Calculations on ScTeSe [Cmcm] with GGA-PBEsol yield a volume of 25.5 Å³/atom.

Calculations on CsTlPuO4 [Imma] with r²SCAN yield a volume of 21.5 Å³/atom.

Calculations on CuAuGa [I4mm] with r²SCAN yield a field gradient Vzz (Cu) of -2.09 ×10²¹ V/m², a field gradient's asymmetry (Cu) of 0.00, a quadrupole coupling size (Cu) of 11.1 MHz, a highest NQR line (Cu) of 5.56 MHz, a field gradient Vzz (Ga) of -4.91 ×10²¹ V/m² and a field gradient's asymmetry (Ga) of 0.00.

Calculations on GdFe3(BO3)4 [P3121] with r²SCAN+U yield a Neel temperature of 41 K, a mean field temperature of 71 K, a Curie Weiss temperature of -63 K, a magnon bandwidth of 8.9 meV, a fastest magnon speed of 0.86 km/s and a slowest magnon speed of 0.66 km/s. Experimentally, it has a Néel temperature of 37 K (for Fe, of the Fe moments, by specific heat and spectroscopy, on a single crystal).